Experiment gives unstrained ZrB2 (hexagonal, P6/mmm) a resistivity of 9.2 μΩ cm.
Task: estimate the PBEsol result for AlB2-type ZrB2 in P6/mmm (+1% biaxial strain in the (10-10) plane).
Answer: resistivity at 300 K 5.2 μΩ cm

Task: estimate the r2SCAN+U+rVV10 result for NbV2Cl6 in P-31c.
Answer: net magnetic moment 0.00 μB per atom

In experiments on GdPt2 (Fd-3m), the volume is 18.54 Å³/atom (diffraction).
Q: What does r2SCAN give for GdPt2 in Imma?
A: The volume is 20.4 Å³ per atom.

Task: estimate the an independent-particle absorption spectrum (r2SCAN+rVV10, shifted to HSE06's gap) result for Cs3 S4 V1 in Pnma, no. 62.
Answer: electronic permittivity by independent particles 4.41, long-wave birefringence by independent particles 0.019, long-wave refractive index by independent particles 2.10, Abbe number 6.7, spread of the onset of absorption between polarisations 0.01 eV and calculated height of the onset of absorption above the band gap 0.08 eV

Task: estimate the SevenNet-l3i5+D3(BJ) (machine-learned potential) result for a 2D sheet of LiOH (anhydrous lithium hydroxide) in P4/nmm, no. 129 (1 layer).
Answer: cleavage energy 0.47 J/m²

As measured, HgCl2 (Pnma) has a density of 5.44 g/cm³.
Task: estimate the r2SCAN+D4 result for HgCl2 (corrosive sublimate) in Pnma, no. 62.
Answer: density 5.53 g/cm³ and energy above competing phases -97 meV/atom

Q: What does r2SCAN give for As2 Th1 U1 in P4/mmm, no. 123?
A: The volume is 26.8 Å³ per atom.

Q: What does r2SCAN+rVV10, from the Fermi surface give for C1 Lu1 Ru1 in P4_2/mmc, no. 131?
A: The mean plasma frequency is 4.92 eV.

Q: What does r2SCAN+rVV10 give for chalcopyrite lithium indium ditelluride?
A: The calculated Kane energy of the transition across the least direct gap is 2.78 eV and the calculated height of the onset of absorption above the band gap is 0.09 eV.

Q: What does r2SCAN give for L12 Ni3Ge?
A: The volume is 11.0 Å³ per atom.

Q: What does r2SCAN+rVV10 give for As3 Ca2 Na1 in Cmcm, no. 63?
A: The net magnetic moment is 0.00 μB per atom.

Q: What does r2SCAN+rVV10 give for Cd1 Cs1 La1 Se3 in Cmcm, no. 63?
A: The volume is 33.4 Å³ per atom.

Q: What does r2SCAN+rVV10 give for Br6 Ti1 Tl2 in P2_1/c, no. 14?
A: The density is 5.78 g/cm³, the energy above competing phases is -49 meV/atom and the cohesive energy is 3.27 eV/atom.

Task: estimate the PBEsol result for Co5Ni3Si4 in Pm.
Answer: net magnetic moment 0.00 μB per atom

As measured, BiSbSe2Te (tetradymite solid solution, R-3m) has a band gap of 0.3 eV (77 K, scanning tunneling spectroscopy).
Q: What does MS2 give for BiSbSe2Te in R3m?
A: The calculated smallest direct gap is 0.436 eV.

Experimentally, LiBr (Fm-3m) has a density of 3.47 g/cm³ (rock salt, 295 K, X-ray density).
Q: What does r2SCAN+U give for rock-salt LiBr in Fm-3m?
A: The density is 3.50 g/cm³.

Task: estimate the r2SCAN result for Li2Be2SbAs in P-4m2.
Answer: formation energy -0.40 eV per atom

Q: What does r2SCAN+rVV10 give for Na1 O6 Rh1 Si2 in C2/c, no. 15?
A: The density is 4.35 g/cm³, the energy above competing phases is 3 meV/atom and the cohesive energy is 5.76 eV/atom.

Q: What does r2SCAN give for Ca1 Mg1 Pd2 in Fm-3m, no. 225?
A: The share of sunlight that a flat surface absorbs is 25 %, the plasmonic quality −ε1/ε2 at 633 nm is 0.97, the reflectance at 633 nm is 65 % and the transmittance of daylight through a film 10 nm thick is 47 %.

Task: estimate the r2SCAN+rVV10 result for AgGeIO6 in P312.
Answer: density 5.90 g/cm³, energy above competing phases 53 meV/atom and cohesive energy 3.66 eV/atom

Q: What does PBEsol+U give for LiNiO2 (lithium nickel dioxide) in P2_1/c, no. 14?
A: The electronic permittivity is 9.03, the lowest optical vibration at Γ is 167 cm⁻¹ and the highest vibration at Γ, with the longitudinal shift is 635 cm⁻¹.

Measurements on ScO(OH) (orthorhombic, Cmcm) find a density of 3020 kg/m³, or 3.02 g/cm³.
Task: estimate the r2SCAN result for ScO(OH) in R3m.
Answer: density 3.07 g/cm³, energy above competing phases 39 meV/atom and cohesive energy 5.79 eV/atom

Task: estimate the r2SCAN result for Zr2TaC3 in I4/mmm (remark: doubtful: it includes the strain energy of another functional's geometry).
Answer: formation energy -0.97 eV per atom

Task: estimate the r2SCAN result for Ni3 S8 Zr4 in P3m1, no. 156.
Answer: bulk modulus 94 GPa

Q: What does a hybrid's calculation of manganese's light (HSE06 ΔSCF on r2SCAN+U's structure, scaled to measurement) give for CaHPO4 (DCPA) in Cc, no. 9?
A: The energy of Mn²⁺'s emission is 2.42 eV.

Measurements on CdIn2S4 (Fd-3m) find a band gap of 2.3 eV (thiospinel, powder, UV-vis/NIR diffuse reflectance).
Q: What does HSE06 give for CdIn2S4 (cadmium thioindate) in Fd-3m, no. 227?
A: The calculated band gap is 2.29 eV.

Q: What does r2SCAN give for Be2 N2 Zn1 in R3m, no. 160?
A: The density is 4.53 g/cm³, the energy above competing phases is 50 meV/atom and the cohesive energy is 4.50 eV/atom.

Q: What does r2SCAN+rVV10 give for Co1 Si1 Th1 in I4_1md, no. 109?
A: The net magnetic moment is 0.25 μB per atom.

Q: What does r2SCAN give for As2 Hg1 Na4 in R-3m, no. 166?
A: The calculated least direct gap is 1.11 eV.

Task: estimate the PET-OMAD-S (machine-learned potential) result for IrRh in P4/mmm.
Answer: shear modulus (Hill average) 216.7 GPa, Young's modulus (Hill average) 534.5 GPa, highest zone-centre vibration of the computed cell 223.6 cm⁻¹, energy of mixing from Ir and Rh in the Fm-3m structure -11.15 meV/atom, Poisson's ratio (Hill average) 0.234 and longitudinal speed of sound in a polycrystal 5.917 km/s

Q: What does r2SCAN give for Dion–Jacobson RbNdTa2O7 in P4/mmm, no. 123?
A: The formation energy is -3.17 eV per atom.

In the lab, MoO3 (orthorhombic alpha-MoO3, Pnma) shows a smallest direct gap of 3.2 eV (nanostructure, diffuse reflectance spectroscopy).
Task: estimate the rev-vdW-DF2 result for MoO3-II in P21/m.
Answer: calculated smallest direct gap 2.632 eV